Simulation summary

Task: estimate the r2SCAN result for CdGe2O5 (space group P-1).
Answer: highest polar longitudinal optical phonon frequency 846 1/cm

Task: estimate the r2SCAN result for NiLaIO6 (space group P312).
Answer: ρ 5.77 g/cc, energy relative to competing phases -47 meV/atom and cohesive energy 4.59 eV per atom

Q: What does r²SCAN+SOC give for Ta2NiRuSn2 (space group I-42d) (remark: The undoped crystal's own electrons and holes change the coefficient by 10 μV/K or more up to 10¹⁹ per cm³ at 600 K and up to 10²⁰ at 900 K, and the second set's often at heavier doping and lower temperature too. Those values, of which some even have their sign reversed, hang on the gap, and on giving electrons and holes the same relaxation time. HSE06 gives these bands a gap of 0.64 eV)?
A: The intrinsic Seebeck coefficient at 300 K is 24 μV/K, the intrinsic Seebeck coefficient at 600 K is -39 μV/K and the intrinsic Seebeck coefficient at 900 K is -85 μV/K.

Q: What does r²SCAN+U give for CoSrF4 (space group I41/a)?
A: The Néel transition temperature is 2.9 K, the magnetic transition temperature (MFA) is 4.2 K, the ΘCW is -4.2 K, the magnon bandwidth is 0.73 meV, the largest spin-wave velocity is 0.32 km/s and the smallest spin wave velocity is 0.26 km/s.

Task: estimate the r2SCAN result for Ho2SrS4 (space group Pnma) (at 600 K).
Answer: median speed of heat-carrying phonons along the highest-κ direction 1.6 km/s and median τph (heat carriers, highest-κ direction) 3.9 ps

Q: What does r²SCAN+SOC give for ZnTe (space group Pmmn)?
A: The spin-orbit-induced spin splitting in the valence band is 0.00 meV, the valence-band spin-splitting strength αv is 0.00 eV Å, the conduction-band spin splitting is 0.00 meV and the spin-splitting strength α in the conduction band is 0.00 eV Å.

Q: What does HSE06 give for Co2P5O15 (space group P2/c)?
A: The largest magnitude of the magnetisation integrated over one Co-centred atomic sphere is 2.91 μB.

Task: estimate the r²SCAN+rVV10 result for AuHgF5 (space group P-1).
Answer: Hg 5d electron count per atom (filled states) 9.9, VBM-referenced center of mass of the occupied Hg 5d partial DOS -4.20 eV, Au 5d electron count per atom (filled states) 8.6, VBM-referenced center of mass of the occupied Au 5d partial DOS -3.10 eV, F 2p electron count per atom (filled states) 5.6 and VBM-referenced center of mass of the occupied F 2p partial DOS -3.07 eV

Task: estimate the HSE06 result for B24C5As (space group Cm) (middle pair) (remark: doubtful: it includes the strain energy of another functional's geometry).
Answer: binding energy Eb of the defect pair (negative for attraction) 0.040 eV

Task: estimate the HSE06 result for CsPbBrCl2 (space group P4/mbm).
Answer: computed lowest direct bandgap 2.61 eV, computed fundamental gap including spin–orbit effects 1.71 eV and computed smallest direct gap including spin–orbit coupling (SOC) 1.71 eV
In the lab, CsPbBrCl2 (alloy, Pnma) shows a band gap of 2.88 eV.

Task: estimate the HSE06 result for PaNi2YO6 (space group P21/c).
Answer: computed energy band gap 4.22 eV

Task: estimate the r2SCAN result for beta-Ba3YB3O9 (at 300 K).
Answer: median mean free path of heat-carrying phonons 21 nm, median velocity of the phonons responsible for heat conduction 2.5 km/s and median relaxation time of heat-carrying phonons 8.2 ps

Q: What does r²SCAN+rVV10 give for CuOHBr (space group P41212)?
A: The ρ is 4.51 g/cc, the energy relative to competing phases is 22 meV/atom and the cohesive energy is 3.44 eV per atom.

Task: estimate the HSE06 result for a P-on-Al antisite defect in ordered In0.25Al0.75P (space group P-43m).
Answer: (+2/+1) double donor level above the valence band 1.26 eV, (+2/+1) double donor level below the conduction band 1.14 eV, (+1/0) donor level above the valence band 1.56 eV, (+1/0) donor level below the conduction band 0.85 eV, (0/−1) acceptor level above the valence band 2.03 eV and (0/−1) acceptor level below the conduction band 0.38 eV

Q: What does r2SCAN give for VMo3 (space group Fm-3m)?
A: The centre wavenumber of the strongest Raman band is 224 1/cm.

Task: estimate the rVV10 result for C8H4P2 (space group P21/c) (remark: doubtful: it relaxed to a cell whose proportions differ from the given one's by over 8%).
Answer: computed minimum direct band gap 1.751 eV